Measurements on RuAs2 (Pnnm) find a volume of 16.61 Å³/atom (diffraction). DFT (r2SCAN) gives anduoite (ruthenium diarsenide) a volume per atom of 17 Å3/atom.

Experiment gives Na3AgIn2 (Fd-3m) a volume of 26.87 Å³/atom (diffraction). DFT (r2SCAN) gives Na<sub>3</sub>AgIn<sub>2</sub> (Fd-3m, cubic) a volume per atom of 26 Å3/atom.

r2SCAN+rVV10 gives BaPd<sub>3</sub>O<sub>6</sub> (C2/m, monoclinic) a volume per atom of 15 Å3/atom.

In the lab, TiS (R-3m) shows a volume of 14.86 Å³/atom (diffraction). r2SCAN+rVV10 predicts that TiS (P-6m2) has a volume per atom of 15 Å3/atom.

r2SCAN+U predicts that dibarium ferrite (Ama2, orthorhombic) has a volume per atom of 15 Å3/atom.

Experimentally, CoP3 (Im-3) has a volume of 14.33 Å³/atom (diffraction). DFT (r2SCAN) predicts that CoP3 (Im-3) has a volume per atom of 14 Å3/atom.

DFT (r2SCAN) gives Cs<sub>2</sub>CaSnS<sub>4</sub> (I-42m, tetragonal) a volume per atom of 32 Å3/atom.

Measurements on unstrained CdCl2 (R-3m) find a volume of 24.94 Å³/atom (diffraction). PBE+D4 predicts that cadmium chloride (R-3m, rhombohedral) (uniaxial strain ε = +1.6% along [11-20]) has a volume per atom of 25 Å3/atom.

hybrid DFT (HSE06) predicts that Hg<sub>2</sub>WTe<sub>2</sub>O<sub>8</sub> (C2/c, monoclinic) has a volume per atom of 25 Å3/atom.

PET-OMat-S (machine-learned potential) predicts that Zr<sub>3</sub>NbN<sub>4</sub> (Pm-3m, cubic) has a volume per atom of 12 Å3/atom.

DFT (LDA) predicts that ZrC<sub>2</sub> (P6/mmm, hexagonal) has a volume per atom of 9 Å3/atom.

DFT (r2SCAN) gives ordered USe0.5S0.5 (R-3m, #166) a volume per atom of 24 Å3/atom.

Experimentally, unstrained GeTe (Fm-3m) has a volume of 27.16 Å³/atom (diffraction). DFT-PBEsol predicts that alpha-GeTe (R3m) (+0.75% biaxial strain in the (0001) plane) has a volume per atom of 26 Å3/atom.

hybrid DFT (HSE06) predicts that NaLiCoS<sub>2</sub> (P3m1, trigonal) has a volume per atom of 18 Å3/atom.

r2SCAN+rVV10 gives ordered Hg<sub>0.25</sub>Cd<sub>0.75</sub>Se (C2/m, monoclinic) a volume per atom of 27 Å3/atom.

DFT (r2SCAN) gives AuSnP (Cc, monoclinic) a volume per atom of 23 Å3/atom.

vdW-DF-cx predicts that ordered Ta<sub>0.5</sub>Nb<sub>0.5</sub>W (P4/mmm, tetragonal) has a volume per atom of 17 Å3/atom.

r2SCAN+U+rVV10 gives Cr(OH)F2·H2O (Cc) a volume per atom of 9 Å3/atom.

As measured, Cs2AgSbCl6 (Fm-3m) at ambient pressure has a volume of 30.32 Å³/atom (213 K, diffraction). MACE-MPA-0 (machine-learned potential) predicts that cesium silver antimony chloride double perovskite (Fm-3m, cubic) (P = 4 GPa) has a volume per atom of 28 Å3/atom.

rev-vdW-DF2 gives 2H-niobium disulfide (P6<sub>3</sub>/mmc, hexagonal) a volume per atom of 19 Å3/atom.

DFT (r2SCAN) gives Fe2CoSi2 (C2/m) a volume per atom of 10 Å3/atom.

In experiments on CaAl2Ga2 (I4/mmm), the volume is 20.16 Å³/atom (diffraction). DFT-PBEsol predicts that CaAl<sub>2</sub>Ga<sub>2</sub> (P-3m1, trigonal) has a volume per atom of 22 Å3/atom.

In the lab, La2O3 (Ia-3) at ambient pressure shows a volume of 18.62 Å³/atom (diffraction). PET-MAD-S 1.6 (machine-learned potential) predicts that hexagonal La2O3 (P-3m1) (at 10 GPa) has a volume per atom of 15 Å3/atom.

DFT-PBEsol predicts that GaAl<sub>2</sub>BN<sub>4</sub> (Pm, monoclinic) has a volume per atom of 9 Å3/atom.